DFT results

crystal  symmetry  experiment  functional  cell volume per atom [Å^3/atom]
C15 CaAl2  Fd-3m  volume 21.49 Å³/atom (diffraction)  rev-vdW-DF2  21.0
niobium diphosphide (NbP$_{2}$)  #12  -  r2SCAN meta-GGA  16.0
Cu2NiWS6  P21  -  r2SCAN+rVV10  20.1
Fe1 H2 O10 P3  #14  -  r2SCAN+U  11.7